Simulation summary

Formula  Symmetry  Case  Functional  Remark  Result  measured
SrSi2O5  Cmce  holes  r²SCAN + SOC  -  peak relaxation-time-normalized power factor at 300 K 11 ×10¹⁰ W/(m K² s); peak relaxation-time-normalized power factor at 600 K 18 ×10¹⁰ W/(m K² s); peak relaxation-time-normalized power factor at 900 K 27 ×10¹⁰ W/(m K² s)  -
Yb4Si2O7S3  I41/amd, No. 141  -  r²SCAN  -  μ_0M_s 0.20 T; electron spin polarisation at εF -100 %  -
Y3Rh2Sn3  P-62m  -  r²SCAN  -  Drude plasma energy ħΩ_p 4.08 eV; √⟨v_F²⟩ 4.93 ×10⁵ m/s; ρλ 16.8 ×10⁻¹⁶ Ω m²; minimum plasma frequency 3.30 eV; maximum plasma energy ħω_p 5.30 eV; resistivity–mean free path product along the best axis 10.6 ×10⁻¹⁶ Ω m²  -
amorphous Co65B20Si15  -  -  r²SCAN  a learned potential made the glass  density 7.59 g/cm3  -
Li2Pt  P6/mmm, No. 191  -  r²SCAN  -  mean atomic volume 13.3 Å³/atom  volume 13.52 Å³/atom (diffraction)
Sr2CdMoO6  I4/m, No. 87  -  SevenNet-0 (machine-learned potential)  -  lowest q = 0 optical phonon frequency ν_opt (minus sign if imaginary) -95.65 cm^-1  -
BaDyCuTe3  Cmcm, No. 63  -  r²SCAN+rVV10  -  root-mean-square displacement of Ba along one axis at 298 K 0.120 Å; root-mean-square displacement of Dy along one axis at 298 K 0.103 Å; root-mean-square displacement of Cu along one axis at 298 K 0.140 Å; root-mean-square displacement of Te along one axis at 298 K 0.103 Å  -
Sr2LaFe3O9  P-3m1, No. 164  -  r²SCAN+U  -  maximum spin moment within an atomic sphere 3.71 μ_B  Sr2LaFe3O9 (P-3c1): ordered moment 2.53 μB (for Fe, 5 K, neutron powder diffraction)